First-principles data

We ran r2SCAN on orthorhombic AlFe4GeSc3 (I2_12_12_1, #24) and found that its density is 5.45 g/cm³, its energy above competing phases is 72 meV/atom, its cohesive energy is 4.60 eV/atom and its states at Fermi level is 0.48 per eV per atom.

When fluorite-type PtSn2 (-1.5% uniaxial strain along [111]) is calculated with MACE-MPA-0 (machine-learned potential), the volume is 23.5 Å³ per atom. Experimentally, unstrained PtSn2 (Fm-3m) has a volume of 22.19 Å³/atom (diffraction).

When tetragonal BaPdPtZn2 (I4mm, #107) is calculated with LDA, the volume is 19.7 Å³ per atom.

We ran VASP (PBE) and PyCCE on the NV⁻ center in diamond with Ge at the cap site and 0.57% ¹³C under (+1, +1, 0)% strain and found that its contact coupling a of ¹³C at C1 is 96.6 MHz, its nuclear memories per centre is 0.167, its Ramsey time T2* is 4.08 µs and its Hahn-echo time T2 is 1.73 ms.

When BaCu4S3 (Cmcm) is calculated with r2SCAN+rVV10, the density is 5.67 g/cm³ and the cohesive energy is 4.25 eV/atom.

We ran PBE on NaFeF3 (Cmcm) and found that its formation energy is -2.23 eV per atom.

We ran r2SCAN on monoclinic Be2H5K (C2, #5) and found that its density is 1.18 g/cm³, its energy above competing phases is -7 meV/atom and its cohesive energy is 2.76 eV/atom.

When tetragonal C2Ca (I4/mmm, #139) is calculated with PBEsol, the elastic constant C11 is 104.3 GPa, the elastic constant C12 is 31.92 GPa, the elastic constant C13 is 16.97 GPa, the elastic constant C33 is 249.9 GPa and the elastic constant C44 is -2.11 GPa.

When tetragonal Br5HgTl3 (P4/mmm, #123) is calculated with r2SCAN, the electronic permittivity is 5.61.

We ran PBEsol on NbWC (Pmn21) and found that its formation energy is -0.38 eV per atom.

When cubic F2Sr (Fm-3m, #225) is calculated with PBEsol, the longitudinal speed of sound in a polycrystal is 5.244 km/s, the transverse speed of sound in a polycrystal is 2.814 km/s and the elastic Debye temperature is 371.4 K. In experiments on it, the longitudinal speed of sound is 5.21 km/s (fluorite, polycrystal), the transverse speed of sound is 2.845 km/s (300 K, Hill average of single-crystal elastic constants) and the Debye temperature is 380 K.

We ran r2SCAN+rVV10 with independent particles and HSE06's gap, at 589 nm on RbTl3Br2Cl2 (R-3m) (gap: HSE06, wavelength: 589, thickness: 500) and found that its refractive index at 589 nm, if that lies below the direct gap is 2.25 and its birefringence at 589 nm, if that lies below the direct gap is 0.056.

We ran r2SCAN on trigonal CsO4RbSe (P-3m1, #164) and found that its calculated least direct gap is 4.55 eV.

When fluorite-type H2Lu (Fm-3m, #225) is calculated with PET-OMAD-S (machine-learned potential), the bulk modulus is 110 GPa.

We ran r2SCAN on cubic Co2N (Fd-3m, #227) and found that its volume is 9.2 Å³ per atom. Experimentally, Co2N (Pnnm) has a volume of 9.52 Å³/atom (diffraction).

When VMnCo3Sn (P-3m1) is calculated with r2SCAN, the net magnetic moment is 1.17 μB per atom.

When cubic CoCu3(111) surface (Pm-3m, #221) (6.1 Å film) is calculated with PW91, the density of states within about 0.2 eV of the Fermi level is 1.043 states/eV per atom, the spin polarisation near the Fermi level is -72.47 % and the largest spin moment on one atom is 1.437 μB.

We ran r2SCAN on γ-P3N5 (Imm2) and found that its shear modulus is 112 GPa and its Young's modulus is 246 GPa.

We ran r2SCAN on orthorhombic KLiO3Se (Cmc2_1, #36) and found that its calculated least direct gap is 4.45 eV.

We ran HSE06 on MnAgAs (P4/nmm) and found that its calculated band gap is 0.84 eV.

When cubic La4Pt3 (I-43d, #220) is calculated with PBE, the formation energy is -1.02 eV per atom.

We ran HSE06, of the electrons alone, at long wavelengths on orthorhombic F3OTa (Cmcm, #63) and found that its birefringence is 0.362 and its refractive index is 1.546.

We ran r2SCAN+rVV10 on hexagonal BiNaPb (P-6m2, #187) and found that its formation energy is -0.05 eV per atom.

When monoclinic CoO8Re2 (Cm, #8) is calculated with r2SCAN+U, the density is 4.06 g/cm³ and the energy above competing phases is 72 meV/atom. In experiments on CoO8Re2 (phase not stated), the density is 5.33 g/cm³.